First-principles data

PET-OMAD-S (machine-learned potential) run on Pd9TaMg2 (P4/mmm), Vac(Pd)^× (site 1 of 4), supercell size: 24 atoms, reference: pure elements finished: formation energy = 2.0 eV
r2SCAN run on Hf2Mg (I4/mmm) finished: shear modulus G = 46 GPa, Young's modulus (Y) = 114 GPa
r2SCAN run on ZnTi6Te2 (P-62m) finished: number of electrons in occupied 3d states per Ti atom = 3.1, E_F-referenced center of mass of the occupied Ti 3d partial DOS = -1.56 eV, number of electrons in occupied 3d states per Zn atom = 9.9, E_F-referenced center of mass of the occupied Zn 3d partial DOS = -7.51 eV, number of electrons in occupied 5s states per Te atom = 1.6, E_F-referenced center of mass of the occupied Te 5s partial DOS = -13.45 eV
r2SCAN+rVV10 with HSE06 band edges run on monolayer PbI2 on VSe2 (remark: this method failed a lab check: a barrier's change between two contacts, against spectra) finished: hole Schottky barrier = 1.62 eV
r2SCAN shifted to the HSE06 gap run on Ba7H12At2 (P-6) finished: index of refraction at 589 nm for light polarized perpendicular to the c-axis = 2.13, refractive index along the c axis at 589 nm = 2.11
r2SCAN+rVV10 run on C4H4O6Pb (P212121) finished: Pugh ratio (K/G) = 1.80, longitudinal wave velocity = 4.01 km/s, transverse acoustic velocity = 2.26 km/s, mean sound speed = 2.52 km/s, Debye characteristic temperature = 353 K, glass limit of κ_lat = 1.1 W/(m K)
SevenNet-0 (machine-learned potential) run on PbCuF6 (P-3) (remark: doubtful: it relaxed to a cell whose proportions differ from the given one's by over 8%) finished: Voigt–Reuss–Hill shear modulus = 13.90 GPa, isotropic Young's modulus in the Voigt–Reuss–Hill (VRH) scheme = 31.83 GPa, maximum zone-centre vibrational frequency of the computational cell = 464.0 cm-1, energy difference ΔE with respect to the R-3 ordered configuration = 41.32 meV/atom, Poisson's ratio from the Hill-averaged bulk and shear moduli = 0.145, longitudinal sound velocity v_l (polycrystalline) = 2.582 km/s
r2SCAN run on CdNaSb (P4/nmm) finished: atomic volume = 27 Å3/atom
r2SCAN+rVV10 run on Bi2Pd (Pa-3) finished: atomic volume = 25 Å3/atom [lab value: Bi2Pd (I4/mmm): volume 24.46 Å³/atom (diffraction)]
r2SCAN+U run on FeMnAc2O6 (Cmmm) finished: hole effective mass along b = 0.36 m_e, c-axis hole effective mass = 0.93 m_e, a-axis hole effective mass = 25 m_e
r2SCAN run on La2MgIn9 (P4/mmm) finished: elastic constant C11 = 75.7 GPa, elastic constant C12 = 37.3 GPa, elastic constant C13 = 42.3 GPa, elastic constant C33 = 68.8 GPa, elastic constant C44 = 33.9 GPa, elastic constant C66 = 25.5 GPa
HISS run on Zn3BeTe4 (I-42m), (1 0 0) face, 14.9 Å thin film finished: surface ionization energy = 6.3 eV